compound & symmetry & system & theory & remark & result & experiment \\
\hline
Co2Si2Ge & P-3m1 & - & HSE & - & formation energy -0.09 eV per atom & - \\
Cu1 Ni3 O4(010) surface & Cmmm & outermost layer CuNiO2, subsurface O, from the bulk band edges & HSE & - & surface ionization energy 4.60 eV & - \\
Bi1 Ge1 La4 Se2 & P2/m & - & r2SCAN+rVV10 & - & plasma frequency 3.11 eV; rms Fermi velocity 6.24 ×10⁵ m/s; resistivity times mean free path 31.9 ×10⁻¹⁶ Ω m²; lowest plasma frequency 2.99 eV; highest plasma frequency 3.21 eV; resistivity times mean free path along best axis 30.4 ×10⁻¹⁶ Ω m² & - \\
ordered Zn0.5Cd0.5S0.5Se0.5 & Pmc21 & - & GGA-PBEsol & - & lowest optical phonon at the zone centre (negative if imaginary) 43.53 cm⁻¹ & - \\
indium beta-alumina (InAl11O17) & - & - & r²SCAN & - & energy above hull 38 meV/atom; cohesive energy 6.26 eV/atom; density 3.66 g/cm³ & - \\
Br4 F1 Pu2 & R-3m & - & HSE & - & calculated gap of one spin 5.80 eV & - \\
La2Pd3AlSi4 & P-4m2 & (112) surface, ending in Pd over Si & r²SCAN & - & work function 3.85 eV & - \\
Mo1 Se6 V1 W1 & P3m1 & in the unit cell of NbWMoSe6 & rVV10 & - & elastic constant C13 13.15 GPa; elastic constant C33 41.80 GPa; elastic constant C44 12.53 GPa; largest spin moment on one atom 0.941 μB; Poisson's ratio (Hill average) 0.239 & - \\
Pd3 Pt1 W2 & Pmm2 & - & r²SCAN & - & permittivity at 633 nm (ε1) 6.1; permittivity at 633 nm (ε2) 28 & - \\
AgGaTe2(101) [I-42d]/SnO2(110) [P42/mnm] junction & - & - & r2SCAN+rVV10 & - & work of separation 1.01 J/m²; shortest distance across 1.89 Å; interface dipole -0.727 eV & - \\
Co1 Ni2 Ru1 Si8 & R-3m & - & BEEF-vdW & - & density of states within about 0.4 eV of the Fermi level 0.273 states/eV per atom & - \\
Cs1 Hg1 Se3 Y1 & Cmcm & - & r2SCAN+rVV10 & - & volume 30.9 Å³ per atom & volume 30.65 Å³/atom (153 K, diffraction) \\
F6 Mo1 Sr1 & P312 & (11-20)-plane biaxial strain: -0.8% & r²SCAN & - & lowest optical phonon at the zone centre (negative if imaginary) -119.3 cm⁻¹ & - \\
Mn2 Sn1 Te4 & Cmmm & - & PBEsol+DMFT & not the ground state & largest lasting moment of a d shell in the paramagnet 4.748 μB; largest instantaneous moment of a d shell 4.777 μB & - \\
cuprite cuprous oxide & - & uniaxial strain ε = -3% along [110] & GGA-PBEsol & - & calculated smallest direct gap 0.509 eV & unstrained Cu2O (cubic cuprite, Pn-3m): band gap 2.17 eV (4 K, optical spectroscopy) \\
Mn2 O6 Ti1 Zn1 & R3 & (0001)-plane biaxial strain: -1.5% & revPBE0 & - & largest spin moment on one atom 4.307 μB & - \\
Mn1 O9 Sb2 Sr3 & P-3m1 & - & r2SCAN+U & has imaginary modes; may be too low, without LO-TO splitting & highest phonon frequency 759 cm-1 & - \\
Ag2 Au1 Y3 & P-3m1 & - & r²SCAN & - & volume 23.5 Å³ per atom & - \\
Au1 Hf1 Zr1 & P4/mmm & - & r²SCAN & - & formation energy -0.46 eV per atom & - \\
MoCrB4 & R-3m & double counting: fixed, bands: r2scan, kelvin: 600 & r2SCAN+DMFT at 600 K with a fixed double counting, paramagnetic & - & paramagnet's gap by DMFT 0.0 eV & - \\
Ca6Fe7V3O24 & I-43d & - & r2SCAN+U & - & formation energy -2.49 eV per atom & - \\
α-germanium selenide & Pnma & O substitutional on Se & r2SCAN+rVV10 with HSE06 band edges & - & zero phonon line (hole capture at charge -2) 1.05 eV; mean phonon energy (hole capture at charge -2) 15 meV & - \\
ordered ZnGe0.5Si0.5P2 & I-4 & - & r²SCAN & - & rms displacement at 298 K (Zn, c) 0.094 Å; rms displacement at 298 K (Zn, perpendicular to c) 0.092 Å; rms displacement at 298 K (Ge, c) 0.076 Å; rms displacement at 298 K (Ge, perpendicular to c) 0.077 Å; rms displacement at 298 K (Si, c) 0.075 Å; rms displacement at 298 K (Si, perpendicular to c) 0.077 Å & - \\
Ni3RhTe8 & C2/m & - & r2SCAN+rVV10 & - & reflectance (450 nm) 57 %; reflectance (550 nm) 63 %; reflectance (633 nm) 64 %; reflectance (650 nm) 64 % & - \\